DFT results

Hf₂TiZn₅ (space group I4/mmm, no. 139) was studied in r²SCAN, where its elastic stiffness C11 equals 200 GPa, its elastic stiffness C12 equals 49.3 GPa, its elastic stiffness C13 equals 107 GPa, its elastic stiffness C33 equals 130 GPa, its elastic stiffness C44 equals 91.9 GPa and its elastic stiffness C66 equals 35.0 GPa. α-molybdenum monoboride was studied in r²SCAN, where its average net Bader charge per Mo atom equals 0.75 e and its average net Bader charge per B atom equals -0.75 e. Within r²SCAN, SrPd (space group Cmcm, no. 63) (remark: without LO-TO splitting) is found to have an ω_max(Γ) of 143 1/cm. Within r2SCAN+rVV10 with HSE06 band edges, Fm-3m Au(100) on P212121 BaSiO3(001) (remark: this method failed a lab check: a barrier's change between two metals on one substrate) is found to have an n-SBH of 3.42 eV and a p-SBH of 3.04 eV. Within r2SCAN+D4, pyrite-type NiS2 (space group Pa-3) is found to have a lattice parameter a of 5.667 Å. In the lab, it shows a = 5.687 Å. bismuth oxyselenide (space group I4/mmm, no. 139) was studied in r2SCAN0, where its cell volume per atom equals 18.2 A^3/atom. In experiments on it, the volume is 18.49 Å³/atom (diffraction). Within B1WC, Ag2GeTe2S (space group Cmc21) (at 2 GPa) is found to have a calculated band gap of 0.82 eV. Electrons in MgHgSe2 (space group R3m) was studied in HSE06 + SOC, where its Seebeck coefficient at 900 K and a carrier concentration of 1e+18 cm⁻³ equals -353 μV/K and its Seebeck coefficient at 900 K and a carrier concentration of 1e+19 cm⁻³ equals -173 μV/K. A Ga-site vacancy in Y₃Ga₅O₁₂ garnet (24d site (0.38, 0, 0.25)) was studied in r2SCAN with HSE06 band edges, where its (3−/2−) CTL above the VBM equals 2.70 eV and its (3−/2−) CTL below the CBM equals 2.65 eV. Within r²SCAN, a dilute Cu impurity in CoGa₃ (space group P4₂/mnm, no. 136) (remark: it replaces Ga; with a chemical potential of -0.14 eV for the replaced atom) is found to have a ΔH_sol (elemental solute reference) of 0.00 eV. Within HSE, Na₂Pd₃Se₄ (space group Fmmm, no. 69) is found to have a frequency of the lowest Γ-point optical mode (negative values denote imaginary frequencies) of -45.27 1/cm. Cu2(OH)3Cl (space group P21/m) was studied in HSE, where its calculated monolayer band gap equals 3.41 eV. Within r2SCAN+U and HSE06, Be3Mn4Si3O12Se (space group P-43n) is found to have a static relative permittivity of 6.8. Ta₂SbO₇ (space group Pna2₁, no. 33) was studied in r2SCAN+rVV10, where its cell volume per atom equals 12.2 A^3/atom. Within r²SCAN, Sm₄O₄Se₃ (space group Amm2, no. 38) (calculated at 600 K) is found to have a cubic-to-harmonic force ratio in percent at classical thermal displacements of 23, a percentage of the inverse lifetime of heat-carrying phonons due to four-phonon collisions of 10 and an off-diagonal contribution to lattice thermal conductivity in percent of 11. Mg₂Ni₅GaB₂ (space group P4/mbm, no. 127) was studied in r²SCAN, where its minimum nickel–boron bond distance d_min equals 2.04 Å, its minimum magnesium–boron bond distance d_min equals 2.48 Å and its minimum nickel–gallium bond distance d_min equals 2.49 Å. Sr₃Nb₂O₇ (space group I4/mmm, no. 139) was studied in r2SCAN+rVV10, where its cell volume per atom equals 13.9 A^3/atom. Within r2SCAN with HSE06 band edges, a Na-site vacancy in monosodium phosphoramidate (space group P6₃, no. 173) (at the chemical potentials of the host's decomposition phases) (remark: further charges may be stable) is found to have an E_form (E_F at midgap) of 0.87 eV. HfVB₄ (space group Pmmm, no. 47) (superlattice, 1/1 stacking) was studied in r²SCAN, where its mean bond length at the Hf site for 12-fold coordination equals 2.433 Å. InSI (space group P21/c) was studied in r2SCAN+rVV10, where its minimum indium–sulfur bond distance d_min equals 2.48 Å and its minimum indium–iodine bond distance d_min equals 2.75 Å. HoScRe₃Os (space group R3m, no. 160) was studied in r²SCAN, where its cell volume per atom equals 17.6 A^3/atom. Sc₂HfN₃ (space group Immm, no. 71) was studied in r2SCAN+rVV10, where its E_form equals -2.30 eV per atom. Within r²SCAN, Au₇In₂Ga₂ (space group C2/m, no. 12) is found to have an ε_1 at 633 nm of -17 and an imaginary part of the dielectric function at 633 nm of 20. Within r2SCAN+U+rVV10, RbMn₂PuCl₈ (space group R32, no. 155) is found to have a saturation magnetic polarisation J_s of 0.52 T. Within r²SCAN, Be2SiO4 (space group R-3) (at 600 K) is found to have a median MFP of heat-carrying phonons of 54 nm, a median v_g (heat carriers) of 5.5 km/s and a median heat-carrier lifetime of 10 ps. Within r²SCAN, the (150) surface of AgPtPS2 (space group Cmc21) is found to have an E_surf of 0.75 J m-2. G-phase Mn₆Ni₁₆Si₇ was studied in r²SCAN, where its elastic stiffness C11 equals 293 GPa, its elastic stiffness C12 equals 124 GPa and its elastic stiffness C44 equals 99.5 GPa. Ti₅Se₃S (space group Cm, no. 8) was studied in r²SCAN, where its near-Fermi-level density of states (DOS, window half-width ≈ 0.2 eV) equals 0.717 states/eV per atom. Within HSE, SrLaAg₂Ga₂ (space group P3̄m1, no. 164) (uniaxial strain ∥ [112̄0]: -1.2%) (remark: doubtful: it relaxed to a cell whose proportions differ from the given one's by over 8%) is found to have a frequency of the lowest Γ-point optical mode (negative values denote imaginary frequencies) of 71.99 1/cm. Zr₄CoPdAs₂ (space group Pm, no. 6) was studied in r²SCAN, where its main component V_zz of the EFG tensor at Co equals -3.92 ×10²¹ V/m², its asymmetry parameter of the electric field gradient at Co equals 0.51, its magnitude of C_Q(Co) equals 39.8 MHz and its highest zero-field quadrupole resonance frequency of the Co nuclei equals 8.31 MHz. A neutral S-site vacancy (next to 2 Cd and 2 Hg) in CdHg₂S₃ (space group I4̄m2, no. 119) (relative to the pure elements, supercell of 30 atoms) was studied in r2SCAN+D3(BJ) (remark: doubtful: it includes the strain energy of another functional's geometry), where its E_form equals 2.14 eV. An O self-interstitial in melt-quenched amorphous Zr₂Al₂O₇ (site average) was studied in HSE (remark: this method failed its lab check; a learned potential made the glass), where its (2−/0) CTL above the VBM equals 2.06 eV and its (2−/0) CTL below the CBM equals 3.22 eV.